First-principles data

- InSe(0001) (R3m)/Si(111) (Fd3̄m), lattice match 2: r2SCAN+rVV10 closest atomic contact across the interface 2.28 Å
- Bi2HfO4S (P21/c): HSE06 calculated smallest direct gap 2.45 eV
- monoclinic RbNaFeCl₄ (P2₁): r2SCAN+U+rVV10 E_form -1.74 eV/atom
- monoclinic Ca₅MnCl₁₂ (C2/m): r2SCAN+U+rVV10 energy above the hull (EAH) 33 meV per atom, theoretical density 2.36 g/cm³
- tetragonal Ti₂TaNbNi₂Al₁₀ (I4/mmm): PBEsol softest optical mode frequency at q = 0 (negative if unstable) 77.69 cm-1
- monolayer TeO₂ stacked on monolayer SnS: r2SCAN+rVV10 with HSE06 band edges (remark: this method failed a lab check: barrier for holes) valence band discontinuity ΔEv (positive if higher in SnS) 1.550 eV
- monoclinic Sr₃ZrSi₂O₉ (P2₁/c): r²SCAN electron effective mass along an axis tilted 5 degrees from [101] 1.4 m₀, electron effective mass along an axis tilted 26 degrees from [101̄] 2.4 m₀, conduction-band effective mass along b 2.6 m₀
- orthorhombic CrRuRh₂ (Pmm2): r²SCAN magnitude of the Ru quadrupole coupling constant 14.5 MHz, highest-frequency Ru NQR line 4.21 MHz
- tetragonal LaIr₂SnSb (P4/nmm): LDA (remark: doubtful: it includes the strain energy of another functional's geometry) E_form -0.65 eV/atom
- tetragonal BaO₃ (P4̄2₁m), carriers: electrons: full matrix elements in PBEsol, on HSE06's bands full-matrix-element electron mobility 10 cm²/Vs
- SrNi2F6 (P-31m), (11-20) surface, 7.8 Å film: HSE06 surface energy 0.63 J m-2
- triclinic Mg₂HfVO₆ (P1): r2SCAN+U magnetic moment per atom 0.10 μB/atom
- cubic NbRhPb (F4̄3m), using the NbRhSn cell parameters: vdW-DF-cx calculated electronic band gap 0.79 eV
- hexagonal Zn₂InGaO₅ (P6₃/mmc): GW (G0W0 from r2SCAN) calculated smallest direct gap 3.53 eV, quasiparticle residue at the top of the valence band 0.77, renormalisation factor Z at the conduction-band minimum 0.83, calculated band-gap energy (incl. SOC) 3.51 eV, calculated minimum direct band gap with spin-orbit coupling 3.51 eV; vs experimental value: band gap 3.23 eV (powder, optical gap)
- triclinic Pd(AsF₆)₂ (P1̄), conduction-band electrons: r2SCAN with spin–orbit coupling (remark: The undoped crystal's own electrons and holes change the coefficient by 10 μV/K or more up to 10¹⁸ per cm³ at 600 K and up to 10¹⁹ at 900 K, and the second set's often at heavier doping and lower temperature too. Those values hang on the gap, and on giving electrons and holes the same relaxation time. r2SCAN usually makes a gap too narrow. HSE06 gives these bands a gap of 2.97 eV; The electrons are so heavy that they may hop rather than move in bands, which the calculation assumes) S at carrier concentration 1e+18 cm⁻³ and T = 300 K -762 uV/K, S at carrier concentration 1e+19 cm⁻³ and T = 300 K -564 uV/K, S at carrier concentration 1e+20 cm⁻³ and T = 300 K -365 uV/K, S at carrier concentration 1e+21 cm⁻³ and T = 300 K -163 uV/K
- orthorhombic SiC (Pbca): r²SCAN theoretical density 3.09 g/cm³, formation energy ΔEcp relative to the most competing phases 91 meV per atom, cohesive energy per atom 6.35 eV/atom; vs experimental value: SiC (phase not stated): cohesive energy 1230 kJ/mol (enthalpy of atomization); SiC (α, P63mc): density 3220 kg/m³ (298 K)